{"compound": "B11 ZrAg", "space_group": "P4/nmm", "method": "r²SCAN", "phonon contribution to the basal-plane electrical resistivity at 300 K [micro-ohm cm]": 15.41, "mean free path of electrons at 300 K [nm]": 8.611}
{"compound": "rutile OsO2", "system": "+3% biaxial strain in the (001) plane, other dimensions held", "method": "GGA-PBEsol", "remark": "doubtful", "phonon contribution to the basal-plane electrical resistivity at 300 K [micro-ohm cm]": 56.95, "300 K lattice-scattering resistivity along c [micro-ohm cm]": 62.39, "λ_ep": 3.288, "mean free path of electrons at 300 K [nm]": 4.811, "measured": "unstrained OsO2 (P42/mnm): resistivity 60 μΩ cm (300 K), resistivity 60 μΩ cm (single crystal, 300 K, approximate)"}
{"compound": "AlB2-type TiB2", "space_group": "P6/mmm", "method": "r²SCAN", "phonon contribution to the basal-plane electrical resistivity at 300 K [micro-ohm cm]": 6.358, "300 K lattice-scattering resistivity along c [micro-ohm cm]": 8.016, "λ_ep": 0.124, "mean free path of electrons at 300 K [nm]": 37.47, "measured": "resistivity 6.7 μΩ cm (single crystal, 298 K, 16.5 and 90 deg from growth axis), resistivity 6.5 μΩ cm (single crystal, along c, 293 K)"}
{"compound": "KTiS2", "space_group": "P-3m1, trigonal", "method": "GGA-PBEsol", "remark": "doubtful", "phonon contribution to the basal-plane electrical resistivity at 300 K [micro-ohm cm]": 122.8, "300 K lattice-scattering resistivity along c [micro-ohm cm]": 652.6, "λ_ep": 0.861, "mean free path of electrons at 300 K [nm]": 1.354}
{"compound": "NbSiAs", "space_group": "P4/nmm", "system": "-1.2% biaxial strain in the (001) plane", "method": "GGA-PBEsol", "remark": "doubtful: the k-mesh, or the interpolation on it, may be too coarse", "phonon contribution to the basal-plane electrical resistivity at 300 K [micro-ohm cm]": 29.09, "300 K lattice-scattering resistivity along c [micro-ohm cm]": 49.53, "λ_ep": 0.148, "mean free path of electrons at 300 K [nm]": 17.12, "measured": "unstrained NbSiAs (P4/nmm): resistivity 410 μΩ cm (300 K)"}
{"compound": "RuRh", "space_group": "R-3m, rhombohedral", "method": "GGA-PBEsol", "phonon contribution to the basal-plane electrical resistivity at 300 K [micro-ohm cm]": 5.892, "300 K lattice-scattering resistivity along c [micro-ohm cm]": 6.328, "λ_ep": 0.458, "mean free path of electrons at 300 K [nm]": 7.788}
{"compound": "fcc Ir", "space_group": "Fm-3m", "system": "+3% biaxial strain in the (001) plane, other dimensions held", "method": "GGA-PBEsol", "phonon contribution to the basal-plane electrical resistivity at 300 K [micro-ohm cm]": 6.131, "300 K lattice-scattering resistivity along c [micro-ohm cm]": 6.378, "λ_ep": 0.498, "mean free path of electrons at 300 K [nm]": 6.605, "measured": "unstrained Ir (Fm-3m): electron–phonon coupling constant 0.34 (by McMillan's formula); unstrained Ir (ccp, Fm-3m): resistivity 4.71 μΩ cm (273 K); unstrained Ir (fcc, Fm-3m): resistivity 5.3 μΩ cm (273 K)"}
{"compound": "WMoN", "space_group": "R3m, rhombohedral", "method": "GGA-PBEsol", "phonon contribution to the basal-plane electrical resistivity at 300 K [micro-ohm cm]": 28.28, "300 K lattice-scattering resistivity along c [micro-ohm cm]": 42.27, "λ_ep": 0.651, "mean free path of electrons at 300 K [nm]": 3.604}
{"compound": "MoVN2", "space_group": "P-6m2, hexagonal", "method": "GGA-PBEsol", "phonon contribution to the basal-plane electrical resistivity at 300 K [micro-ohm cm]": 8.881, "300 K lattice-scattering resistivity along c [micro-ohm cm]": 148.5, "λ_ep": 0.261, "mean free path of electrons at 300 K [nm]": 9.686}
{"compound": "CuAl6", "space_group": "R-3", "system": "on the lattice of AgAl6", "method": "GGA-PBEsol", "phonon contribution to the basal-plane electrical resistivity at 300 K [micro-ohm cm]": 7.605, "300 K lattice-scattering resistivity along c [micro-ohm cm]": 7.533, "λ_ep": 0.617, "mean free path of electrons at 300 K [nm]": 9.719}
{"compound": "ZrHfCN", "space_group": "P4/mmm, tetragonal", "system": "on the lattice of TiHfCN", "method": "GGA-PBEsol", "phonon contribution to the basal-plane electrical resistivity at 300 K [micro-ohm cm]": 8.569, "300 K lattice-scattering resistivity along c [micro-ohm cm]": 8.505, "λ_ep": 0.378, "mean free path of electrons at 300 K [nm]": 13.23}
{"compound": "face-centered tetragonal In", "method": "GGA-PBEsol", "phonon contribution to the basal-plane electrical resistivity at 300 K [micro-ohm cm]": 7.433, "300 K lattice-scattering resistivity along c [micro-ohm cm]": 7.970, "λ_ep": 0.913, "mean free path of electrons at 300 K [nm]": 9.587, "measured": "resistivity 8.33 μΩ cm (in the basal plane, 298 K), resistivity 8 μΩ cm (tetragonal, single crystal, along c, 298 K), electron–phonon coupling constant 0.81"}
{"compound": "Cu", "space_group": "Fm-3m", "system": "+1.6% biaxial strain in the (001) plane", "method": "r²SCAN", "phonon contribution to the basal-plane electrical resistivity at 300 K [micro-ohm cm]": 1.738, "300 K lattice-scattering resistivity along c [micro-ohm cm]": 1.760, "λ_ep": 0.128, "mean free path of electrons at 300 K [nm]": 39.14, "measured": "unstrained Cu (Fm-3m): resistivity 1.67 μΩ cm (pure copper), electron–phonon coupling constant 0.13 (average over Fermi surface); unstrained Cu (fcc, Fm-3m): resistivity 1.69 μΩ cm (298 K)"}
{"compound": "Nb2AlC", "space_group": "P63/mmc, hexagonal", "system": "on the lattice of V2AlC", "method": "GGA-PBEsol", "phonon contribution to the basal-plane electrical resistivity at 300 K [micro-ohm cm]": 5.671, "300 K lattice-scattering resistivity along c [micro-ohm cm]": 39.18, "λ_ep": 0.234, "mean free path of electrons at 300 K [nm]": 16.15, "measured": "unstrained Nb2AlC (211 MAX phase, P63/mmc): resistivity 39 μΩ cm (300 K); unstrained Nb2AlC (MAX phase): resistivity 39 μΩ cm (300 K, residual resistivity ratio 2.8)"}